Formula  Space group  Case  expt.  Theory  Remark  Result
Ba6Mg7F26  Immm  electrons  -  HSE06 + spin-orbit coupling  -  maximum S²σ/τ at 300 K 2.9 ×10¹⁰ W/(m K² s); maximum S²σ/τ at 600 K 8.0 ×10¹⁰ W/(m K² s); maximum S²σ/τ at 900 K 14 ×10¹⁰ W/(m K² s)
Ba5Ir2O10  C2221  -  -  hybrid DFT (HSE06)  -  calculated minimum direct band gap 1.33 eV
orthorhombic RuPd5GeSi2  Amm2  -  -  DFT (PBEsol)  -  ρ 9.898 g/cm³; mean nearest-neighbor separation 2.423 Å; a 3.648 Å; length of lattice vector b 11.10 Å; c-axis length 6.317 Å; average of the 4 shortest interatomic distances from the Ru site 2.378 Å
tetragonal MnNi2Pd  P4/mmm  -  -  DFT (r2SCAN)  -  average Bader volume of Mn 10.3 Å³; average Bader volume of Ni 11.8 Å³; average Bader volume of Pd 15.9 Å³
monoclinic CaY2ZrAs4  P2/m  neutral calcium monovacancy (VCa), 32-atom simulation cell  -  hybrid DFT (HSE06)  -  DOS near E_F (about ±0.4 eV) 0.232 states/eV per atom
tetragonal LaMnGa6  P4/mmm  -  -  DFT (r2SCAN)  -  absorption cross section per particle volume (C_abs/V) for a small sphere immersed in water, 400 to 700 nm 12 μm²/μm³; absorption cross section per particle volume (C_abs/V) for a small sphere immersed in water, 700 to 1350 nm 4.5 μm²/μm³
tetragonal Ca2Ir3InGa4  P-4m2  -  -  DFT (r2SCAN)  -  number of 5d electrons per iridium atom in filled states 8.2; DOS-weighted average of E − E_F over occupied Ir 5d states -2.51 eV; number of 5s electrons per indium atom in filled states 1.0; DOS-weighted average of E − E_F over occupied In 5s states -6.84 eV; number of 5p electrons per indium atom in filled states 2.3; DOS-weighted average of E − E_F over occupied In 5p states -4.00 eV
Rb4La3CeS8  R-3m  -  -  r²SCAN+rVV10  -  total magnetic moment per atom 0.06 μ_B/atom
tetragonal thorium nitride iodide (ThNI)  P4/nmm  -  -  r²SCAN+rVV10  -  elastic stiffness constant C11 146 GPa; elastic stiffness constant C12 37.0 GPa; elastic stiffness constant C13 16.7 GPa; elastic stiffness constant C33 27.8 GPa; elastic stiffness constant C44 15.7 GPa; elastic stiffness constant C66 67.4 GPa
frankdicksonite (barium difluoride)  -  positive charge carriers (holes)  -  HSE06 + spin-orbit coupling  The holes are so heavy that they may hop rather than move in bands, which the calculation assumes  Seebeck coefficient S at T = 900 K and doping concentration 1e+18 cm⁻³ 958 uV/K; Seebeck coefficient S at T = 900 K and doping concentration 1e+19 cm⁻³ 760 uV/K; Seebeck coefficient S at T = 900 K and doping concentration 1e+20 cm⁻³ 562 uV/K; Seebeck coefficient S at T = 900 K and doping concentration 1e+21 cm⁻³ 363 uV/K
trigonal CoRuAsO6  P-31c  -  -  r²SCAN+U  -  EFG V_zz (O) -9.11 ×10²¹ V/m²; oxygen electric field gradient (EFG) asymmetry parameter 0.56; magnitude of the O quadrupole coupling constant 5.64 MHz; highest zero-field quadrupole resonance frequency of the O nuclei 1.60 MHz
monoclinic HfZrSeS5  Pm  positive charge carriers (holes)  -  r²SCAN + spin-orbit coupling  The undoped crystal's own electrons and holes change the coefficient by 10 μV/K or more up to 10¹⁸ per cm³ at 900 K, and the second set's often at heavier doping and lower temperature too. Those values hang on the gap, and on giving electrons and holes the same relaxation time. r2SCAN usually makes a gap too narrow. HSE06 gives these bands a gap of 1.76 eV  maximum S²σ/τ at 300 K 13 ×10¹⁰ W/(m K² s); maximum S²σ/τ at 600 K 26 ×10¹⁰ W/(m K² s); maximum S²σ/τ at 900 K 38 ×10¹⁰ W/(m K² s)
MgFe4P12O36  P1  -  -  r²SCAN+U  -  elastic stiffness constant C44 29.6 GPa; elastic stiffness constant C55 45.1 GPa; elastic stiffness constant C14 0.0 GPa; elastic stiffness constant C15 1.9 GPa; elastic stiffness constant C24 1.9 GPa
orthorhombic yttrium orthoborate (YBO3)  Cmcm  -  -  DFT (r2SCAN)  -  E_hull 0.0 meV per atom; crystal binding energy relative to isolated atoms 7.14 eV per atom; ρ 4.50 g/cm³
Y6As2PTe3  C2/m  -  -  r²SCAN+rVV10  -  interband ε_2 averaged over 800–2500 nm 5.3
monoclinic Zn3Hg3Se2S4  Cm  -  -  DFT (r2SCAN)  -  frequency of the lowest Γ-point optical mode (negative values denote imaginary frequencies) 21.38 1/cm
C15 YFe2  Fd-3m  -  -  DFT (r2SCAN)  -  pressure coefficient of the highest-frequency mode 1.7 cm-1/GPa; mode Grüneisen parameter γ of the highest optical phonon 0.83; minimum mode Grüneisen parameter for frequencies at or above 50 cm-1 0.83; bulk modulus B 94 GPa
orthorhombic KTl3Br4  Cmmm  -  -  hybrid DFT (HSE06)  -  calculated energy gap 2.91 eV
monoclinic BaAuScS3  P21/m  -  -  DFT (r2SCAN)  -  Pugh's ductility index (B/G) 2.17; longitudinal elastic wave velocity (v_l) 4.06 km/s; transverse acoustic velocity 2.17 km/s; v_m 2.42 km/s; Debye temperature 253 K; κ_ph,min 0.57 W/mK
tetragonal LaPtIn3  I4mm  biaxially strained by +2% in the (001) plane, cell otherwise fixed  -  hybrid DFT (HSE06)  -  frequency of the lowest Γ-point optical mode (negative values denote imaginary frequencies) 33.29 1/cm
rhombohedral CaCdO2  R-3m  -  Cd0.5Ca0.5O (alloy, Fm-3m): optical gap = 2.83 eV  B3PW91  -  calculated minimum vertical band gap 4.112 eV
rhombohedral HfZr3S8  R-3m  conduction-band electrons  -  r²SCAN + spin-orbit coupling  The undoped crystal's own electrons and holes change the coefficient by 10 μV/K or more up to 10¹⁸ per cm³ at 900 K, and the second set's often at heavier doping and lower temperature too. Those values hang on the gap, and on giving electrons and holes the same relaxation time. r2SCAN usually makes a gap too narrow. HSE06 gives these bands a gap of 1.60 eV  Seebeck coefficient S at T = 600 K and doping concentration 1e+18 cm⁻³ -642 uV/K; Seebeck coefficient S at T = 600 K and doping concentration 1e+19 cm⁻³ -444 uV/K; Seebeck coefficient S at T = 600 K and doping concentration 1e+20 cm⁻³ -252 uV/K; Seebeck coefficient S at T = 600 K and doping concentration 1e+21 cm⁻³ -94 uV/K
Ga2SeS2  Imm2  holes  -  HSE06 + spin-orbit coupling  -  maximum PF/τ at 300 K with a Seebeck coefficient of at least 100 μV/K in magnitude 11 ×10¹⁰ W/(m K² s)
monoclinic BaAgAuSiTe4  C2  -  -  r²SCAN shifted to the HSE06 gap + spin-orbit coupling  -  calculated blueshift of the absorption onset from the bandgap 0.01 eV; E_onset (direct absorption, α = 10/μm) 2.15 eV; optical absorption coefficient for vertical transitions at a wavelength of 589 nm 8.9 per μm; ideal solar cell efficiency for a 0.5 μm thick absorber with direct absorption only 8.1 %
Ag2HgI4  I-4  -  -  r²SCAN+rVV10  -  specific heat at constant volume at 298 K 0.186 J g⁻¹ K⁻¹
monoclinic La2PdAu2  C2/m  -  -  DFT (r2SCAN)  -  imaginary part of the interband dielectric function at 0.5 eV 75; imaginary part of the interband dielectric function at 0.75 eV 52; imaginary part of the interband dielectric function at 1 eV 35; imaginary part of the interband dielectric function at 1.25 eV 25; imaginary part of the interband dielectric function at 1.5 eV 20; imaginary part of the interband dielectric function at 2 eV 11
orthorhombic AlB3N4  Imm2  -  -  DFT (r2SCAN)  -  calculated minimum vertical band gap 3.358 eV
BeSnN2  Pna21  holes  -  r²SCAN + spin-orbit coupling  -  maximum PF/τ at 300 K with a Seebeck coefficient of at least 100 μV/K in magnitude 8.1 ×10¹⁰ W/(m K² s)
monoclinic Rb3LiCu2Cl8  C2/m  -  -  r²SCAN+rVV10 shifted to the HSE06 gap  -  long-wavelength index of refraction 1.76; ε_inf 3.11; n at 589 nm 2.05; optical birefringence (λ → ∞) 0.099; 589 nm birefringence 0.594; E_onset (direct absorption, α = 1/μm) 2.21 eV
W5Nb3  P-4m2  -  -  HISS  -  calculated energy gap 0.00 eV
orthorhombic ruthenium diboride (RuB2)  Pmmn  -  a = 2.867 Å (Quoted from Roof and Kempter, on the paper's own axes)  DFT (r2SCAN)  -  a 2.871 Å; length of lattice vector b 4.646 Å; c-axis length 4.039 Å
RaUSi2O8  Cmcm  -  -  DFT (r2SCAN)  -  EFG V_zz (Ra) 14.4 ×10²¹ V/m²; radium electric field gradient (EFG) asymmetry parameter 0.62; EFG V_zz (U) 84.9 ×10²¹ V/m²; uranium electric field gradient (EFG) asymmetry parameter 0.15; EFG V_zz (Si) 1.46 ×10²¹ V/m²; silicon electric field gradient (EFG) asymmetry parameter 0.52